{"compound": "Ti₆Rh₇Al₁₆", "space_group": "Fm3̄m", "method": "r2SCAN", "energy of formation [eV per atom]": -0.80}
{"compound": "AlB₄N₅", "space_group": "R3m", "method": "PBEsol", "energy of formation [eV per atom]": -1.16}
{"compound": "CaGe₃", "space_group": "I4/mmm", "method": "r2SCAN+rVV10", "energy of formation [eV per atom]": -0.29}
{"compound": "ScInGaAl", "space_group": "Pmmm", "method": "r2SCAN", "energy of formation [eV per atom]": -0.42}
{"compound": "Zr3Al3Si2C4", "space_group": "P-3m1", "method": "r2SCAN", "energy of formation [eV per atom]": -0.32}
{"compound": "Y₃Pd₂Cu", "space_group": "P2₁/m", "method": "r2SCAN", "energy of formation [eV per atom]": -0.70}
{"compound": "Na₃Sc₃MoO₈", "space_group": "C2/m", "method": "r2SCAN+U", "energy of formation [eV per atom]": -2.94}
{"compound": "PtZn₂Ga", "space_group": "P6₃/mmc", "method": "BEEF-vdW", "energy of formation [eV per atom]": -0.37}
{"compound": "Na₂TiTeO₆", "space_group": "R3", "method": "PBEsol", "energy of formation [eV per atom]": -1.97}
{"compound": "Na₃Pu₃VS₈", "space_group": "R3̄m", "method": "r2SCAN", "energy of formation [eV per atom]": -1.74}
{"compound": "Rb₃LiTh₂Te₆", "space_group": "C2/m", "method": "r2SCAN+rVV10", "energy of formation [eV per atom]": -1.42}
{"compound": "K₂GdF₆", "space_group": "P6̄2m", "method": "r2SCAN", "energy of formation [eV per atom]": -3.28}
{"compound": "TlBiO3", "space_group": "R3c", "method": "HSE06", "energy of formation [eV per atom]": -0.81}
{"compound": "Mg3YSc3", "space_group": "P63/m", "method": "LDA", "remark": "doubtful: it includes the strain energy of another functional's geometry", "energy of formation [eV per atom]": 0.03}
{"compound": "HfZr2STe5", "space_group": "Cm", "method": "rev-vdW-DF2", "energy of formation [eV per atom]": -1.01}
{"compound": "Hf₃NiP₂", "space_group": "Pnma", "method": "r2SCAN", "energy of formation [eV per atom]": -1.13}
{"compound": "ZrPd₅Ga", "space_group": "P4/mmm", "method": "rSCAN", "remark": "doubtful: it includes the strain energy of another functional's geometry", "energy of formation [eV per atom]": -0.77}
{"compound": "EuIr2Si2", "space_group": "I4/mmm", "method": "optB86b-vdW", "energy of formation [eV per atom]": -0.98}
{"compound": "Th₃Ge₂", "space_group": "P4/mbm", "method": "r2SCAN", "energy of formation [eV per atom]": -0.75}
{"compound": "Tl2U3NpO12", "space_group": "R-3m", "method": "r2SCAN", "energy of formation [eV per atom]": -2.89}
{"compound": "DyCoGa", "space_group": "Pnma", "method": "r2SCAN", "energy of formation [eV per atom]": -0.48}
{"compound": "Hf₂GaZn₃", "space_group": "R3̄m", "method": "MS2", "remark": "doubtful: it includes the strain energy of another functional's geometry", "energy of formation [eV per atom]": -0.34}
{"compound": "AgBSe₂", "space_group": "I4̄2d", "method": "PBEsol", "energy of formation [eV per atom]": -0.06}
{"compound": "Bi₄Te₅", "space_group": "P3̄m1", "method": "r2SCAN+rVV10", "energy of formation [eV per atom]": -0.25, "experiment": "formation enthalpy -149.2 kJ/mol, or -0.1718 eV/atom (powder, 298 K, EMF of concentration cells)"}